First-principles data

Formula; Symmetry; Case; Functional; Remark; Result; measured
tetragonal HfCoRu2C; P4/mmm; -; DFT-r2SCAN; -; "ε_1 at 633 nm 15; imaginary part of the dielectric function at 633 nm 19"; -
tetragonal Ti3Co4In; P4/mmm; -; DFT-r2SCAN; -; "unscreened plasma frequency 3.01 eV; r.m.s. Fermi speed 3.71 ×10⁵ m/s; resistivity–mean free path product (ρλ) 21.4 ×10⁻¹⁶ Ω m²; smallest principal plasma frequency 2.57 eV; highest plasma frequency ω_p in any direction 3.74 eV; electrical resistivity times electron mean free path (ρ·λ) for transport along the best axis 14.8 ×10⁻¹⁶ Ω m²"; -
Ge4As2Te7; R-3m; -; r2SCAN+rVV10; -; "calculated band gap energy E_g of the free-standing monolayer 0.20 eV; calculated monolayer direct band gap 0.34 eV; calculated E_g (monolayer, with SOC) 0.06 eV"; -
KHClI; Pm; at 8 GPa; DFT-PBEsol; -; V/N 21.7 A^3/atom; -
rhombohedral cesium hexafluoroaurate; R-3; -; r2SCAN+D3(BJ)-ATM; -; "frequency of the lowest Γ-point optical mode (negative values denote imaginary frequencies) 68.95 cm⁻¹; mean high-frequency relative permittivity 2.476; orientationally averaged refractive index in the long-wavelength limit 1.574; optical birefringence (extraordinary minus ordinary) 0.013"; -
Sr2Ta2O7; C2/m; -; G0W0+BSE; -; "binding energy of the first direct exciton 1.846 eV; optical gap (lowest bright exciton) 5.114 eV; n(589 nm) with excitonic effects 1.811"; -
LiP5; Pna21; electrons; HSE06+SOC; -; largest ratio of power factor to scattering time at room temperature with a thermopower of at least 100 μV/K in magnitude 9.6 ×10¹⁰ W/(m K² s); -
Cd2Si2AsP3; C2; self-trapped hole; DFT-r2SCAN; no self-trapped carrier was found; polaron self-trapping energy 0.00 eV; -
Pd5AlTe; P4/mmm; -; DFT-r2SCAN; -; "imaginary part of the interband dielectric function at 3 eV 10; imaginary part of the interband dielectric function at 5 eV 5.8"; -
monoclinic Ti2Pd3Au6; C2/m; -; DFT-r2SCAN; -; bulk modulus B 173 GPa; -
WMo3S8; P-6m2; -; r2SCAN+rVV10; -; electron band mass 0.76 mₑ; -
tetragonal Nb2Si3C5; I-4m2; -; DFT-HSE06; -; D(E) averaged from about 0.2 eV below to about 0.2 eV above E_F 0.162 states/eV per atom; -
monoclinic YTl2BiS4; P2/m; -; SevenNet-0 (machine-learned potential); -; "Hill shear modulus 16.58 GPa; VRH-averaged elastic modulus E 44.05 GPa; Poisson's ratio (Voigt–Reuss–Hill average) 0.328; polycrystalline longitudinal elastic wave velocity v_l 3.198 km s⁻¹; isotropic aggregate V_S 1.617 km s⁻¹; elastic-constant Debye temperature T_D 179.2 K"; -
tetragonal BiAlO3; I4/mcm; -; DFT-r2SCAN; -; "hole effective mass in the ab plane 1.6 mₑ; hole effective mass along the c axis 1.3 mₑ"; -
orthorhombic NaSi2O4(OH)·H2O; Fdd2; -; DFT-r2SCAN; -; V/N 10.8 A^3/atom; volume = 10.89 Å³/atom (diffraction)
La2Bi; I4/mmm; -; r2SCAN+rVV10; -; "Bi 6p orbital occupancy per atom 3.6; occupied Bi 6p band center relative to the Fermi level -2.50 eV"; -